Calculated properties

EuTa$_2$WS$_6$ (P6$_3$/mcm), temperature: 300 / Boltzmann equation in PET-OMat, on a structure that the potential relaxed and DFT didn't / coherence (tunnelling) conductivity normalised to total κ$_L$ at 300 K (BTE, MLIP force constants): 1.07 % / relative contribution of four-phonon processes to the scattering of heat-carrying modes at 300 K, from the Boltzmann transport equation with a machine-learned potential: 7.9 % / phonon MFP at 50% of cumulative κ$_L$ at 300 K from the Boltzmann transport equation with an MLIP: 51.6 nm / a-axis lattice thermal conductivity at 300 K (BTE, machine-learned potential): 9.59 W/m·K / κ$_{lat}$ along the b axis at 300 K from the phonon Boltzmann equation with a machine-learned potential: 9.59 W/m·K / lattice thermal conductivity κ$_L$ in the c direction at 300 K from the phonon BTE with a machine learning interatomic potential: 2.59 W/m·K
Be$_4$PoTe$_3$ (R3m), temperature: 300 / Boltzmann equation in PET-MAD, on a structure that the potential relaxed and DFT didn't / coherence (tunnelling) conductivity normalised to total κ$_L$ at 300 K (BTE, MLIP force constants): 0.35 % / relative contribution of four-phonon processes to the scattering of heat-carrying modes at 300 K, from the Boltzmann transport equation with a machine-learned potential: 11.0 % / phonon MFP at 50% of cumulative κ$_L$ at 300 K from the Boltzmann transport equation with an MLIP: 124.1 nm / a-axis lattice thermal conductivity at 300 K (BTE, machine-learned potential): 43.60 W/m·K / κ$_{lat}$ along the b axis at 300 K from the phonon Boltzmann equation with a machine-learned potential: 43.60 W/m·K / lattice thermal conductivity κ$_L$ in the c direction at 300 K from the phonon BTE with a machine learning interatomic potential: 21.68 W/m·K
HgTe (F$\bar{4}$3m), temperature: 300 / Boltzmann equation in PET-MAD, on a structure that the potential relaxed and DFT didn't / coherence (tunnelling) conductivity normalised to total κ$_L$ at 300 K (BTE, MLIP force constants): 6.18 % / relative contribution of four-phonon processes to the scattering of heat-carrying modes at 300 K, from the Boltzmann transport equation with a machine-learned potential: 65.5 % / phonon MFP at 50% of cumulative κ$_L$ at 300 K from the Boltzmann transport equation with an MLIP: 83.0 nm / a-axis lattice thermal conductivity at 300 K (BTE, machine-learned potential): 1.35 W/m·K / κ$_{lat}$ along the b axis at 300 K from the phonon Boltzmann equation with a machine-learned potential: 1.35 W/m·K / lattice thermal conductivity κ$_L$ in the c direction at 300 K from the phonon BTE with a machine learning interatomic potential: 1.35 W/m·K; vs measured: thermal conductivity 2.1 W/(m K) (293 K), thermal conductivity 2.14 W/(m K) (300 K, less the electrons' part, lattice conductivity quoted from Whitsett and Nelson)
MnPtO$_4$ (P2/m), temperature: 300 / Boltzmann equation in PET-OMat, on a structure that the potential relaxed and DFT didn't / coherence (tunnelling) conductivity normalised to total κ$_L$ at 300 K (BTE, MLIP force constants): 2.13 % / relative contribution of four-phonon processes to the scattering of heat-carrying modes at 300 K, from the Boltzmann transport equation with a machine-learned potential: 15.8 % / phonon MFP at 50% of cumulative κ$_L$ at 300 K from the Boltzmann transport equation with an MLIP: 22.3 nm / a-axis lattice thermal conductivity at 300 K (BTE, machine-learned potential): 7.96 W/m·K / κ$_{lat}$ along the b axis at 300 K from the phonon Boltzmann equation with a machine-learned potential: 21.69 W/m·K / lattice thermal conductivity κ$_L$ in the c direction at 300 K from the phonon BTE with a machine learning interatomic potential: 6.84 W/m·K
YScCSe (R3m), temperature: 300 / Boltzmann equation in PET-MAD, on a structure that the potential relaxed and DFT didn't / coherence (tunnelling) conductivity normalised to total κ$_L$ at 300 K (BTE, MLIP force constants): 1.45 % / relative contribution of four-phonon processes to the scattering of heat-carrying modes at 300 K, from the Boltzmann transport equation with a machine-learned potential: 6.1 % / phonon MFP at 50% of cumulative κ$_L$ at 300 K from the Boltzmann transport equation with an MLIP: 21.2 nm / a-axis lattice thermal conductivity at 300 K (BTE, machine-learned potential): 7.13 W/m·K / κ$_{lat}$ along the b axis at 300 K from the phonon Boltzmann equation with a machine-learned potential: 7.13 W/m·K / lattice thermal conductivity κ$_L$ in the c direction at 300 K from the phonon BTE with a machine learning interatomic potential: 8.22 W/m·K
ZnGe$_3$Si$_4$As$_2$ (I$\bar{4}$m2), temperature: 300 / Boltzmann equation in PET-MAD, on a structure that the potential relaxed and DFT didn't / coherence (tunnelling) conductivity normalised to total κ$_L$ at 300 K (BTE, MLIP force constants): 0.44 % / relative contribution of four-phonon processes to the scattering of heat-carrying modes at 300 K, from the Boltzmann transport equation with a machine-learned potential: 10.5 % / phonon MFP at 50% of cumulative κ$_L$ at 300 K from the Boltzmann transport equation with an MLIP: 232.9 nm / a-axis lattice thermal conductivity at 300 K (BTE, machine-learned potential): 44.66 W/m·K / κ$_{lat}$ along the b axis at 300 K from the phonon Boltzmann equation with a machine-learned potential: 44.66 W/m·K / lattice thermal conductivity κ$_L$ in the c direction at 300 K from the phonon BTE with a machine learning interatomic potential: 24.44 W/m·K
KMgGaAl2P4 (R3m), temperature: 300 / Boltzmann equation in PET-MAD, on a structure that the potential relaxed and DFT didn't / coherence (tunnelling) conductivity normalised to total κ$_L$ at 300 K (BTE, MLIP force constants): 1.50 % / relative contribution of four-phonon processes to the scattering of heat-carrying modes at 300 K, from the Boltzmann transport equation with a machine-learned potential: 10.4 % / phonon MFP at 50% of cumulative κ$_L$ at 300 K from the Boltzmann transport equation with an MLIP: 28.9 nm / a-axis lattice thermal conductivity at 300 K (BTE, machine-learned potential): 11.27 W/m·K / κ$_{lat}$ along the b axis at 300 K from the phonon Boltzmann equation with a machine-learned potential: 11.27 W/m·K / lattice thermal conductivity κ$_L$ in the c direction at 300 K from the phonon BTE with a machine learning interatomic potential: 2.79 W/m·K